First-principles data

Formula; Symmetry; System; measured; Functional; Remark; Result
In5Co2Y4; P2/m; -; -; r²SCAN; -; "Drude plasma frequency 3.44 eV; rms Fermi velocity ⟨v_F²⟩^(1/2) 4.51 ×10⁵ m/s; ρλ 21.2 ×10⁻¹⁶ Ω m²; minimum unscreened plasma frequency 2.59 eV; ω_p,max 4.65 eV; best-axis ρλ 12.2 ×10⁻¹⁶ Ω m²"
KAs4O6Br; P6/mmm; -; -; r²SCAN+rVV10; -; "maximum phonon frequency 811 cm-1; arithmetic mean of the phonon frequencies 313 cm-1; Debye temperature θ_D from the average phonon frequency 601 K; maximum phonon gap 202 cm-1; vibrational energy at 0 K 58.2 meV atom⁻¹; constant-volume specific heat capacity at 298 K 0.461 J/(g K)"
RuCrVTa; P4mm; -; -; r²SCAN; -; "V_zz(Ta) 1.99 ×10²¹ V/m²; tantalum electric field gradient (EFG) asymmetry parameter 0.00; magnitude of e²qQ/h at the Ta site 152 MHz; highest NQR transition frequency for Ta 32.6 MHz; V_zz(V) -0.88 ×10²¹ V/m²; vanadium electric field gradient (EFG) asymmetry parameter 0.00"
CdPbNa2Te4; I-4; -; -; r²SCAN+rVV10; -; "shortest Cd–Te bond length 2.81 angstrom; shortest Pb–Te bond length 2.85 angstrom; shortest Na–Te bond length 3.04 angstrom"
AlN(10-10) grown on Xe(100); -; -; -; r²SCAN+rVV10 with HSE06 band edges; -; "valence-band edge of the film above that of the substrate 1.50 eV; conduction-band edge of the film above that of the substrate 0.173 eV"
NiSr3Ba; I4mm; -; -; r²SCAN+rVV10; -; "number of 5p electrons per barium atom in filled states 6.0; E_F-referenced center of mass of the occupied Ba 5p partial DOS -14.34 eV; number of 3d electrons per nickel atom in filled states 9.2; E_F-referenced center of mass of the occupied Ni 3d partial DOS -1.44 eV"
Cd3BeS2Te2; R3m; -; -; r²SCAN; -; "lowest optical-branch frequency at the BZ center (negative for an imaginary mode) 25.02 cm-1; 300 K lattice thermal conductivity (LTC) transverse to the c axis 4.941 W/(m K)"
SrCaTe2; P63/mmc; -; -; r²SCAN+rVV10; -; "V_zz(Sr) -2.91 ×10²¹ V/m²; strontium electric field gradient (EFG) asymmetry parameter 0.00; magnitude of e²qQ/h at the Sr site 21.5 MHz; highest NQR transition frequency for Sr 3.58 MHz; V_zz(Ca) 0.118 ×10²¹ V/m²; calcium electric field gradient (EFG) asymmetry parameter 0.00"
Ca2Bi2P3O12Cl; P1; -; -; r²SCAN+rVV10; -; volume per atom 14.2 Å³ per atom
C4H4CdCl2N6; C2/c; -; -; HSE; -; "calculated smallest direct band-gap energy E_g,dir 5.46 eV; calculated E_gap with SO coupling 5.45 eV"
AgIrSc2C; P4/mmm; -; -; r²SCAN; -; "reflectance (λ = 450 nm) 39 %; reflectance (λ = 550 nm) 50 %; reflectance (λ = 633 nm) 49 %; reflectance (λ = 650 nm) 49 %"
Pr6Si4S17; P-1; -; -; r²SCAN; -; m_e* 4.70 mₑ
CuP2 (copper diphosphide); P21/c; -; volume 16.14 Å³/atom (diffraction); vdW-DF-cx; -; volume per atom 15.8 Å³ per atom
ScMgNi10; Pmmm; -; -; r²SCAN; -; "magnetic polarization J 0.35 T; DOS spin polarization at E_F -56 %"
Bi2CuNi; P-3m1; -; -; r²SCAN; -; "modulus of rigidity 35 GPa; modulus of elasticity 93 GPa"
BaPtIn; C2/m; -; -; r²SCAN; -; "V_zz(Ba) -7.17 ×10²¹ V/m²; barium electric field gradient (EFG) asymmetry parameter 0.03; magnitude of e²qQ/h at the Ba site 40.9 MHz; highest NQR transition frequency for Ba 20.5 MHz; V_zz(In) 12.6 ×10²¹ V/m²; indium electric field gradient (EFG) asymmetry parameter 0.64"
Pd5PtLa2; Pbam; V(La) (q = 0) center, 32-atom cell, from the pure elements; -; SOGGA; doubtful: it includes the strain energy of another functional's geometry; defect formation enthalpy ΔH_f 6.28 eV
InKP2S7; C2; -; InKP2S7 (phase not stated): density 2.686 g/cm³ (single crystal, calculated from X-ray cell); r²SCAN; -; "modulus of rigidity 8.4 GPa; modulus of elasticity 21.9 GPa; lateral contraction ratio ν 0.31; mass density 2.59 g/cc; bulk modulus under hydrostatic loading 16.3 GPa; universal anisotropy 5.5"
Cu5Pt6B; Immm; -; -; r²SCAN; -; "number of 5d electrons per platinum atom in filled states 9.1; E_F-referenced center of mass of the occupied Pt 5d partial DOS -3.31 eV; number of 3d electrons per copper atom in filled states 9.7; E_F-referenced center of mass of the occupied Cu 3d partial DOS -2.38 eV; number of 2p electrons per boron atom in filled states 2.5; E_F-referenced center of mass of the occupied B 2p partial DOS -5.15 eV"
CrCuSrS3; P21/m; V(Sr) (q = 0) center, 24-atom cell; -; GGA-PBEsol; doubtful: the moment doesn't fit the electron count, so bands are partly filled on this k-mesh; "net spin magnetization integrated over the cell 10.22 μB; maximum site-projected spin moment 2.635 μB"
CoGeTe; P21/c; -; -; r²SCAN's bands fitted to HSE06's (with spin-orbit coupling); -; E_g used (HSE06+SOC, < 0 for band overlap) 0.64 eV
Cu2SrF6; Pbcn; -; -; r²SCAN; -; formation energy per atom -2.63 eV/atom
PuAcPbO6; P-31c; -; -; r²SCAN+U; -; total magnetic moment per atom 0.00 Bohr magnetons per atom
Pa2I8Cl; C2/m; -; -; HSE; -; maximum absolute local magnetic moment on Pa (atomic-sphere integration) 0.48 μB